Calculated properties

Q: What does DFT (r2SCAN) give for tetragonal K3H2F (I4/mmm, No. 139)?
A: The lowest q = 0 optical phonon frequency ν_opt (minus sign if imaginary) is 78.16 cm^-1.

Q: What does DFT (r2SCAN) give for orthorhombic MgGaAl6 (Amm2, No. 38)?
A: The width of the energy range where the principal components of Re ε differ in sign is 0.00 eV and the average imaginary part of the interband relative permittivity (800–2500 nm) is 82.

Task: estimate the DFT (r2SCAN) result for AuAl2 on top of diamond (111).
Answer: interface energy per unit area 3.20 J m⁻²

Task: estimate the DFT (r2SCAN) result for monoclinic ZnWO4 (zinc tungsten oxide) (P2/c, No. 13).
Answer: formation energy per atom -2.1 eV/atom
In the lab, it shows a formation enthalpy of -1231 kJ/mol (298 K, Kubaschewski's thermochemical tables).